Computed values

formula; symmetry; system; method; remark; result; lab value
MoV2C2; R-3m; on the lattice of ZrV2C2; PBEsol; -; density of states within about 0.2 eV of the Fermi level 0.880 states/eV per atom; -
CsNaPdSi2; P-6m2; -; SevenNet-0 (machine-learned potential); -; lowest optical phonon at the zone centre (negative if imaginary) -75.73 cm⁻¹; -
Sc₃In₂Al; P4/mmm; -; r²SCAN; -; "shear modulus 45.8 GPa; Young's modulus 114 GPa; Poisson ratio 0.25; density 5.09 g/cm³; hydrostatic bulk modulus 74.8 GPa; universal anisotropy index 0.89"; -
Mn₂FeWO₆; R3; -; PBE0; -; "theoretical least direct gap 3.04 eV; density 6.50 g/cm³; energy above competing phases 19 meV/atom"; -
Zr₂NiAs₄; P4̄m2; -; PBEsol; -; lowest optical phonon at the zone centre (negative if imaginary) 91.78 cm⁻¹; -
TlDySe2; R-3m; Tl on Se's site, in the growth that favours it most; r²SCAN+rVV10 with HSE06 band edges; further charges may be stable; formation energy with Fermi level at valence band top (charge -3) 5.84 eV; -
Zr4CN; I41md; -; r²SCAN; -; "interband ε2 (0.5 eV) 35; interband ε2 (0.75 eV) 26; interband ε2 (1 eV) 20; interband ε2 (1.25 eV) 17; interband ε2 (1.5 eV) 17; interband ε2 (2 eV) 13"; -
AlPO₄; P2₁; -; HISS; without LO-TO splitting; highest zone-center phonon 1310 cm-1; -
RbKTeO₃; P3̄; -; r²SCAN; -; "electron density of states mass 2.1 m_e; effective density of conduction states at 300 K 7.6e+19 per cm³; distance to the next conduction band 0.74 eV; hole mass 4.3 m_e; hole density of states mass 4.5 m_e; effective density of valence states at 300 K 2.4e+20 per cm³"; -
tungsten(100) (Pm3̄n) on top of BaPd(010) (Cmcm); -; -; r²SCAN+rVV10; -; "work of separation 2.16 J/m²; shortest distance across 2.63 Å; contact potential 2.97 eV"; -
Zr₃Ti₂Pt₃; P6₃/mcm; -; r²SCAN; -; "shear modulus 67.3 GPa; Young's modulus 177 GPa; Poisson ratio 0.32; density 10.8 g/cm³; hydrostatic bulk modulus 163 GPa; universal anisotropy index 0.12"; -
YMg₃Rh₄; P4/mmm; -; r²SCAN; -; resistivity times mean free path along worst axis 10.4 ×10⁻¹⁶ Ω m²; -
BaAuZn₂Ga; I4mm; -; MACE-MPA-0 (machine-learned potential); -; "elastic constant C44 24.00 GPa; Poisson's ratio (Hill average) 0.330; longitudinal speed of sound in a polycrystal 2.979 km/s; transverse speed of sound in a polycrystal 1.501 km/s; elastic Debye temperature 175.9 K"; -
ZrFe₄B₂; P4₂/mnm; -; r²SCAN; -; "electrons per atom (filled shells, Zr 4d) 3.1; band centre from the Fermi level (filled shells, Zr 4d) -2.71 eV; electrons per atom (filled shells, Fe 3d) 6.7; band centre from the Fermi level (filled shells, Fe 3d) -2.73 eV; electrons per atom (filled shells, B 2p) 2.8; band centre from the Fermi level (filled shells, B 2p) -3.73 eV"; -
InTi₂F₈; Immm; -; r²SCAN+U; -; "states at the Fermi level per eV per atom of its element (In 5s) 0.004; states at the Fermi level per eV per atom of its element (In 5p) 0.024; states at the Fermi level per eV per atom of its element (Ti 3d) 0.75; states at the Fermi level per eV per atom of its element (F 2p) 0.030"; -
BaSrAg₂Te₂F₂; P4mm; tellurium vacancy, crystallographic site 1a located at 0, 0, 0.81; r²SCAN with HSE06 band edges; further charges may be stable; "transition level above valence band (+2/0) 0.54 eV; transition level below conduction band (+2/0) 1.75 eV; transition level above valence band (0/-1) 1.99 eV; transition level below conduction band (0/-1) 0.30 eV; transition level above valence band (-1/-2) 2.15 eV; transition level below conduction band (-1/-2) 0.13 eV"; -
Rb₂AgVS₄(011) surface; Fddd; Rb-terminated, with S beneath, from the bulk band edges; r²SCAN+rVV10; -; surface electron affinity 2.57 eV; -
Ag6Cu; I4/mmm; neutral N interstitial, 35-atom cell; PBEsol; -; density of states within about 0.4 eV of the Fermi level 0.280 states/eV per atom; -
Fr₃Am(PO₄)₂; P3̄m1; -; r²SCAN; -; "energy above hull 0.0 meV/atom; density 6.85 g/cm³; formation energy with spin-orbit coupling -2.616 eV/atom"; -
C18H20N2; P21/c; -; r²SCAN+rVV10 shifted to the HSE06 gap; -; "refractive index at 589 nm (at 34° from c) 1.67; refractive index at 589 nm (along b) 1.81; refractive index at 589 nm (at 50° from a) 2.02"; -
Sc₅Ga₂Sn₂; Cmce; -; r²SCAN; -; "unscreened plasma energy of free electrons 1.97 eV; least unscreened plasma energy over polarisations 1.72 eV; lowest plasmon 14.20 eV; plasmonic quality −ε1/ε2 at 633 nm 0.10; sunlight absorbed by an opaque piece 46 %; daylight through a 10 nm film 36 %"; -
fcc Al; -; uniaxial [111] strain of -1.2%; LAK; -; theoretical band gap 0.00 eV; unstrained Al (Fm-3m): band gap 0 eV (a metal, no gap)
Zr₂ZnSi; P2₁/m; -; r²SCAN; metallic, and in good metals electrons carry most of the heat; "bulk over shear modulus 1.57; longitudinal sound speed 6.24 km/s; transverse sound speed 3.66 km/s; mean sound speed 4.06 km/s; Debye temperature 458 K; minimum lattice thermal conductivity 1.1 W/(m K)"; -
GaRuO4; I41md; -; r²SCAN; -; formation energy -1.47 eV/atom; -
LaSF; R3̄m; -; r²SCAN; -; "lowest optical phonon at the zone centre (negative if imaginary) 22.12 cm⁻¹; mean lattice thermal conductivity at 300 K 4.204 W/(m K); lattice thermal conductivity across the c axis at 300 K 4.600 W/(m K); lattice thermal conductivity along the c axis at 300 K 3.413 W/(m K); mean lattice thermal conductivity at 300 K with a single isotope of each element 4.207 W/(m K)"; -
cubic Gd₂O₃; -; -; HSE06; -; theoretical least direct gap 5.19 eV; Gd2O3 (C2/m): optical gap 5.1 eV (roughly, at an unstated temperature, by electron energy-loss spectroscopy, on a thinned polycrystal)
Cu₂AuSi; Pmm2; -; r²SCAN; -; volume 13.6 Å³/atom; -
C₃₀H₃₀CoN₄O₁₀; P1̄; -; r²SCAN+rVV10; -; "energy above hull 310 meV/atom; cohesive energy 4.91 eV/atom; density 1.61 g/cm³"; -
Fe₂WO₆; Pbcn; -; r²SCAN+U; -; formation energy -1.91 eV/atom; -
AlSiTe₃; P3̄1m; -; r²SCAN+rVV10, quasi-harmonic to first order; -; "mean linear thermal expansion at 300 K by r2SCAN 10.6 10⁻⁶/K; mean linear thermal expansion from 300 to 1000 K by r2SCAN 11.0 10⁻⁶/K; mean Grüneisen parameter at 300 K by r2SCAN 0.54; thermal pressure coefficient at 300 K by r2SCAN 0.71 MPa/K"; -
CoSc₂O₄; Fd3̄m; 300 K; r²SCAN+U; -; "median free path (heat carriers) 120 nm; median speed (heat carriers) 3.9 km/s; median lifetime (heat carriers) 27 ps"; -
ScCu₂Si₃; C2/m; -; r²SCAN; -; "field gradient Vzz (Sc) 1.09 ×10²¹ V/m²; field gradient's asymmetry (Sc) 0.38; quadrupole coupling size (Sc) 5.77 MHz; highest NQR line (Sc) 1.22 MHz"; -